formula & space group & case & experimental value & method & remark & result \\
\hline
Al$_{2}$Ga$_{3}$N$_{4}$P & R3m, rhombohedral & - & - & SevenNet-l3i5 (machine-learned potential) & - & volume 12.5 Å³/atom \\
AlTi$_{3}$C$_{4}$ & Pm$\bar{3}$m, cubic & vacancy-mediated C self-diffusion, path: the easiest & - & r²SCAN on a learned potential's paths & - & migration barrier 1.60 eV \\
tetragonal strontium carbide & - & - & - & PBEsol & - & calculated band gap 1.41 eV \\
wurtzite-stannite HgCu$_{2}$GeS$_{4}$ & - & n-type carriers & - & r²SCAN + spin-orbit coupling & The undoped crystal's own electrons and holes change the coefficient by 10 μV/K or more up to 10¹⁸ per cm³ at 600 K and up to 10¹⁹ at 900 K, and the second set's often at heavier doping and lower temperature too. Those values hang on the gap, and on giving electrons and holes the same relaxation time. r2SCAN usually makes a gap too narrow. HSE06 gives these bands a gap of 1.18 eV & highest power factor over relaxation time (with a coefficient of at least 100 microvolt per K, 900 K) 6.4 ×10¹⁰ W/(m K² s) \\
Cs2SrP2O7 & C2/c & - & - & r2SCAN & - & energy above hull 0.0 meV/atom; cohesive energy 5.21 eV/atom; density 4.20 g/cm³ \\
CuScGe & P$\bar{6}$2m, hexagonal & n-type carriers & - & HSE06 + spin-orbit coupling & - & highest power factor over relaxation time (300 K) 1.6 ×10¹⁰ W/(m K² s); highest power factor over relaxation time (600 K) 3.1 ×10¹⁰ W/(m K² s); highest power factor over relaxation time (900 K) 3.1 ×10¹⁰ W/(m K² s) \\
Na2TbScSe4 & P2/m & - & - & r2SCAN & 4f levels left out & calculated least direct gap 1.84 eV \\
magnesium orthogermanate & Pnma, orthorhombic & Ti$_{\mathrm{Mg}}$ & - & the study of a defect in HSE06 (with r²SCAN's lattice and size correction) & - & defect's donor level by HSE06, below the conduction-band bottom 0.51 eV; defect's acceptor level by HSE06, above the valence-band top 5.02 eV; defect's deepest level by HSE06, from the nearer band edge 2.67 eV \\
BaPt(PO4)2 & C2/m & at 300 K & - & r2SCAN & - & frequency below which heat is carried (50%) 69 cm-1; frequency below which heat is carried (90%) 279 cm-1 \\
La3Y13O24 & C2 & - & - & r2SCAN & - & vibrational free energy (50 K) 57 meV/atom; vibrational free energy (100 K) 55 meV/atom; vibrational free energy (200 K) 46 meV/atom; vibrational free energy (298 K) 28 meV/atom; vibrational free energy (600 K) -64 meV/atom; vibrational free energy (1000 K) -242 meV/atom \\
ZrBaAs$_{2}$ & R$\bar{3}$m, rhombohedral & - & - & r²SCAN+rVV10 & - & states at the Fermi level per eV per atom of its element (Ba 5d) 0.12; states at the Fermi level per eV per atom of its element (Zr 4d) 0.15; states at the Fermi level per eV per atom of its element (As 4s) 0.001; states at the Fermi level per eV per atom of its element (As 4p) 0.12 \\
Rb2KBiF6 & Fm-3m & (100) surface, ending in half a plane of Rb over F, from the bulk band edges & - & HSE06 & - & surface electron affinity -0.25 eV \\
SrAlGeH & P3m1 & (01-12) surface & - & r²SCAN+rVV10 & may be polar & surface energy 1.08 J/m2 \\
Pt$_{6}$NiI$_{14}$ & Cmce, orthorhombic & - & - & r2SCAN & - & net magnetic moment 0.00 μB/atom \\
zinc-blende ZnS & F$\bar{4}$3m, cubic & -2% biaxial strain in the (111) plane & unstrained ZnS (F-43m): volume = 19.09 Å³/atom (diffraction) & r2SCAN & - & volume 19.0 Å³/atom \\
Al$_{3}$Zn & P$\bar{6}$m2, hexagonal & - & - & PET-OMAD-S (machine-learned potential) & - & lowest optical phonon at the zone centre (negative if imaginary) 35.09 cm⁻¹ \\